Computed values

Task: estimate the r²SCAN result for a random solid solution of (Gd0.75Dy0.25)2O3 in No. 206.
Answer: mixing enthalpy ΔH_mix 1.5 meV/atom, mixing enthalpy interaction parameter 0.021 eV per shared site, total spin magnetisation (Dy-4f moments not included) 0.00 μ_B/atom, density 7.81 g cm⁻³ and excess volume over the linear Vegard interpolation between end members 0.0 %

Q: What does r²SCAN give for rhombohedral Ca4Ag3 in No. 166?
A: The ΔEf is -0.21 eV/atom.

Task: estimate the the study of a defect (r2SCAN, against HSE06's band edges, with one trapped carrier's self-interaction removed) result for an As-on-Se substitution (As_Se) in monoclinic Cu2Zn5BeAl2Se4S6 in No. 5.
Answer: defect formation energy for a midgap Fermi level, minimized over the allowed atomic chemical potentials 0.50 eV

Experimentally, NaH (Fm-3m) has a bulk modulus of 19.4 GPa (powder, high-pressure X-ray diffraction).
Task: estimate the PBEsol result for B1 NaH.
Answer: incompressibility 24 GPa

Q: What does r²SCAN give for hexagonal Ta3MoS6 in No. 182?
A: The elastic stiffness constant C11 is 231 GPa, the elastic stiffness constant C12 is 63.4 GPa, the elastic stiffness constant C13 is 65.4 GPa, the elastic stiffness constant C33 is 206 GPa and the elastic stiffness constant C44 is 89.3 GPa.

Task: estimate the r²SCAN result for orthorhombic SrHo2S4 in No. 62.
Answer: energy separation between the two highest valence bands 0.06 eV

Task: estimate the r²SCAN result for trigonal Rb2Cd2Si2O7 in No. 162.
Answer: average Bader volume per Rb atom 20.3 Å³, average Bader volume per Cd atom 14.0 Å³, average Bader volume per Si atom 2.9 Å³ and average Bader volume per O atom 14.4 Å³

Task: estimate the PET-OMAD-S (machine-learned potential) result for monoclinic MgSc2HfN4 in No. 10 (uniaxial strain ∥ [100]: +1%).
Answer: minimum optical phonon frequency ω_min at the Γ point (imaginary modes negative) 130.7 1/cm

Task: estimate the r²SCAN result for monoclinic Ca2TiSn2O8 in No. 12.
Answer: Fröhlich polaron constant α of conduction electrons 2.37, electron polaron binding energy Ep 172 meV, electron polaron effective mass 1.1 m₀ and effective longitudinal optical phonon frequency 71 meV

Task: estimate the r2SCAN and r2SCAN+rVV10 result for tetragonal In2AsP in No. 122.
Answer: ion-clamped dielectric constant 11.0, ε_ion 2.91, refractive index 3.32, birefringence magnitude 0.004, below-gap reflectance 0.288 and high-frequency polarizability α∞ 19.7 Å³ per formula unit

Q: What does r2SCAN+rVV10 with HSE06 band edges give for the ScAl3N4(010) [wurtzite (11-20)]/CaGeN2(100) heterojunction?
A: The valence-band offset (ScAl3N4 minus CaGeN2) is -0.73 eV and the conduction-band offset (ScAl3N4 minus CaGeN2) is 0.30 eV.

Task: estimate the r²SCAN result for tetragonal La2Ni3AuGe4 in No. 115.
Answer: plasma frequency ωp 4.53 eV, root-mean-square Fermi velocity 5.42 ×10⁵ m/s, ρ·λ 13.3 ×10⁻¹⁶ Ω m², minimum unscreened plasma frequency 3.71 eV, largest intraband plasma frequency 4.89 eV and best-axis ρλ 11.3 ×10⁻¹⁶ Ω m²

Q: What does r2SCAN + SOC give for electrons in RhBr3 in C2/m (remark: The undoped crystal's own electrons and holes change the coefficient by 10 μV/K or more up to 10¹⁸ per cm³ at 900 K, and the second set's often at heavier doping and lower temperature too. Those values hang on the gap, and on giving electrons and holes the same relaxation time. r2SCAN usually makes a gap too narrow. HSE06 gives these bands a gap of 2.49 eV)?
A: The Seebeck coefficient S at T = 300 K and doping concentration 1e+18 cm⁻³ is -623 μV/K, the Seebeck coefficient S at T = 300 K and doping concentration 1e+19 cm⁻³ is -426 μV/K, the Seebeck coefficient S at T = 300 K and doping concentration 1e+20 cm⁻³ is -241 μV/K and the Seebeck coefficient S at T = 300 K and doping concentration 1e+21 cm⁻³ is -121 μV/K.

Task: estimate the r2SCAN+rVV10 result for triclinic C10H10Br6CuN2 in No. 2.
Answer: hole effective mass at 30° from the a* axis 7.6 m₀, hole effective mass along a direction 19° from [1−1−1] 11 m₀ and hole effective mass along a direction 21° from [11−1] 24 m₀

Q: What does TPSSh give for monoclinic ordered CdSe0.25Te0.75 in No. 6?
A: The theoretical Eg^dir is 1.252 eV.

Task: estimate the r²SCAN result for orthorhombic Sc2Ir5Si3 in No. 36.
Answer: atomic volume 14.9 Å³ per atom